DFT results

| crystal | space group | system | theory | intrinsic resistivity at 300 K [μΩ·cm] | expt. |
|---|---|---|---|---|---|
| CrB-type CaSi | Cmcm | - | r²SCAN | 36.8 | resistivity = 61.8 μΩ cm (CrB type, 300 K, four-point van der Pauw) |
| La2PtAuAl6 | P4mm | - | PBEsol + SOC | 30.0 | - |
| SrCu9Au4 | I4/mcm | - | r²SCAN | 8.9 | - |
| tetragonal Pd5 Sb1 Sc1 | P4/mmm | - | GGA-PBEsol | 17.1 | - |
| half-Heusler MgNiBi | F-43m | - | PBEsol + SOC | 12.0 | - |
| hexagonal Ba1 Ga2 Rh3 | P6/mmm | - | r²SCAN | 12.9 | - |
| In3P2As | P-3m1 | -1% uniaxial strain along [0001] | GGA-PBEsol | 28.2 | - |
| delafossite PdRhO2 | - | - | r²SCAN | 13.0 | resistivity = 10 μΩ cm (in the basal plane, 300 K, ion-beam-patterned bar) |
| BaNbNiAs2 | I-4m2 | - | GGA-PBEsol | 106.7 | - |
| TaMoW3 | I4mm | - | GGA-PBEsol | 4.3 | - |
| hexagonal La1 Mg1 Pd1 | P-62m | - | r²SCAN | 65.0 | - |
| SrAg5Cd | I-4m2 | - | GGA-PBEsol | 10.5 | - |
| hexagonal Al1 N1 Ti2 | P6_3/mmc | - | r²SCAN | 18.2 | resistivity = 35.002 μΩ cm (MAX phase, polycrystal, conductivity of a pellet) |
| SrPtIn2 | Cmcm | - | r²SCAN | 22.0 | - |
| tetragonal Dy1 Ge2 Pd2 | I4/mmm | - | r²SCAN | 21.0 | - |
| rhombohedral Al1 La1 Ni1 Zn1 | R3m | - | GGA-PBEsol | 61.2 | - |